Calculated properties

According to DFT (PBE), LiFeS$_{2}$ (Pna2$_{1}$, no. 33) has a net spin moment of 0.0 Bohr magnetons per atom.

According to LDA+SOC, In$_{3}$SbP$_{2}$ (I-4m2, no. 119) ((110)-plane biaxial strain: -1.5%, cell clamped out of plane) has an E$_{strained}$ − E$_{unstrained}$ of 5.293 meV atom⁻¹ and a mean in-plane stress σ$_{∥}$ (positive = tensile) of -2.124 GPa.

At the DFT (PBE) level, rock-salt ScAs (Fm-3m) shows a DOS near E$_{F}$ (about ±0.2 eV) of 0.136 states/eV per atom, an isotropically averaged Drude plasma energy of 3.100 eV and a ⟨ρλ⟩ (orientational average) of 38.08 10⁻¹⁶ Ω m².

According to DFT (PBE), NbWSi$_{4}$ (P4/mmm, no. 123) has a DOS near E$_{F}$ (about ±0.2 eV) of 0.244 states/eV per atom.

According to TPSS, Heusler HfNi$_{2}$Al has a calculated energy band gap of 0.0 eV. Measurements on it find a band gap of 0 eV (a metal, no gap).

At the r2SCAN+rVV10 level, PbCl2-type BaCl$_{2}$ shows an E$_{f}$ of -3.0 eV per atom. Measurements on it find a formation enthalpy of -855 kJ/mol (298 K).

At the DFT (PBEsol) level, rock-salt CdS (Fm-3m) (remark: doubtful: the gap is so narrow that the bands may be crossed or inverted) shows a calculated energy band gap of 0.1 eV. Measurements on CdS (wurtzite, zincblende) find a band gap of 2.42 eV (300 K, direct).

At the DFT (r2SCAN) level, BaZn(BO$_{3}$)F (P-6, no. 174) shows an E$_{f}$ of -2.8 eV per atom.

At the DFT (PBE) level, EuB$_{6}$ (Pm-3m, no. 221) shows a B$_{0}$ of 152 GPa. Experiment gives EuB6 (Pm-3m) a bulk modulus of 141 GPa.

At the rev-vdW-DF2 level, a 2D sheet of GeSb$_{2}$Se$_{4}$ (bilayer, 180° twist, Se on top of Sb) shows a calculated energy band gap of 0.0 eV.

According to MACE-MPA-0 (machine-learned potential), C54 TiSi2 (Fddd) (+1.5% uniaxial strain along [010]) has an E$_{strained}$ − E$_{unstrained}$ of 2.320 meV atom⁻¹ and an applied uniaxial stress (σ > 0 for tension) of 3.566 GPa.

At the PW91 level, the (100) facet of Bi$_{2}$O$_{2}$Se (I4/mmm, no. 139) (slab thickness = 7.7 Å) shows a surface electron affinity (EA) of 3.4 eV.

According to SCAN, the (11-20) surface of hexagonal-diamond Ge (P63/mmc) (6.0 Å film, hydrogen-capped) has a calculated energy band gap of 2.2 eV.

According to SevenNet-0 (machine-learned potential), willemite-II Si$_{3}$N$_{4}$ (at 12 GPa) has a wavenumber of the lowest-lying optical phonon at the Brillouin zone centre (negative if imaginary) of 251.1 cm^-1.

At the DFT (r2SCAN) level, NpCoB4 (Pbam) shows a crystallographic density D$_{x}$ of 9.77 g/cm3, a formation energy with respect to competing phases of -18 meV atom⁻¹, a cohesive energy of 6.17 eV per atom and a N(E$_{F}$) of 0.43 per eV per atom.

At the PBEsol+DMFT at 600 K level, A-site-ordered perovskite LaMn$_{3}$Cr$_{4}$O$_{12}$ shows a share of the density of states projected onto magnetic ions at the poorer gap edge in dynamical mean-field theory (0 if there is no gap or a wide band sets it) of 46 % and a DMFT lasting moment m averaged over the Mn sites of 3.9 μB.

At the DFT (PBEsol) level, AlBP2 (P3m1) (-3% uniaxial strain along [1-100]) shows an average volume per atom of 15 Å^3/atom.

According to r2SCAN+U, Ba3Sr2Fe3O12 (R3m) (remark: the magnetic order is undecided) has a largest atomic magnetic moment of 3.85 μB, a magnetization of 0.52 T, a magnitude of the spin polarization at the Fermi level of 98 % and a magnetic energy difference ΔE = E$_{other}$ − E$_{FM}$ (lowest-energy other order) of 1 meV per magnetic atom.

According to r2SCAN+U, FeF4 (P1) has an average volume per atom of 12 Å^3/atom.

According to DFT (PBE), rock-salt KBr (Fm-3m, no. 225) has an average volume per atom of 38 Å^3/atom. In the lab, it shows a volume of 35.94 Å³/atom (diffraction).

At the DFT (PBEsol) level, ordered Mg$_{0.5}$Zn$_{0.5}$Se (R-3m, no. 166) ([11-20]–[0001] shear strain: +1.12%) (remark: without LO-TO splitting) shows a highest phonon wavenumber at q = 0 (without LO–TO splitting) of 270 cm^-1.

At the a fit to the RPA's screening (on r2SCAN's bands) level, RbBePO$_{4}$ (Pna2$_{1}$, no. 33) shows a range-separation parameter of the model dielectric function of 1.41 Å⁻¹.

At the DFT (r2SCAN) level, ScRh3B (Pm-3m) shows an E$_{f}$ of -0.8 eV per atom.

At the r2SCAN+SOC level, WRu$_{2}$In (Fm-3m, no. 225) (same cell size and shape as WRu$_{2}$Al) shows a calculated energy band gap of 0.0 eV.

According to r2SCAN+U, Li3Ni2In3O8 (F222) has an average volume per atom of 10 Å^3/atom.

According to DFT (r2SCAN), HgMo3Se3 (P63/m) has a crystallographic density D$_{x}$ of 6.84 g/cm3, a formation energy with respect to competing phases of 78 meV atom⁻¹ and a cohesive energy of 3.97 eV per atom.

According to PBEsol with the coupling to phonons, BaSrAu$_{2}$Sb$_{2}$ (P-6m2, no. 187) has an electronic specific heat coefficient γ of 3.72 mJ/(mol K²).

At the DFT (PBE) level, KLuHf$_{2}$O$_{6}$ (P2$_{1}$/m, no. 11) shows a crystallographic density D$_{x}$ of 8.37 g/cm3 and a cohesive energy of 6.81 eV per atom.

At the an independent-particle absorption spectrum (r2SCAN+rVV10, shifted to HSE06's gap) level, KNaBe$_{2}$F$_{6}$ (P1, no. 1) (gap: HSE06, wavelength: 589, thickness: 500) shows a calculated blueshift of the optical absorption onset from the electronic band gap of 0.36 eV, a polarization-dependent absorption edge shift of 0.33 eV, an α(589 nm) of 0.00 per μm, a maximum theoretical power conversion efficiency (PCE) of a solar absorber layer 500 nm thick of 0.0 %, a refractive index n (λ = 589 nm) of 1.32 and a birefringence at 589 nm of 0.002.

At the DFT (PBEsol) level, Ti$_{2}$AlB (P6$_{3}$/mmc, no. 194) shows an intrinsic resistivity at 300 K of 33 uOhm cm.

At the DFT (r2SCAN) level, Eu$_{2}$SeF$_{2}$ (P-3m1, no. 164) shows a crystallographic density D$_{x}$ of 6.59 g/cm3, a formation energy with respect to competing phases of 33 meV atom⁻¹ and a cohesive energy of 5.08 eV per atom.

According to hybrid DFT (HSE06), perovskite NaSbO3 (Pnma) has a calculated smallest valence-to-conduction band separation at the same k-point of 3.14 eV. When NaSbO3 (ilmenite, R-3) is measured, the band gap is 3.6 eV.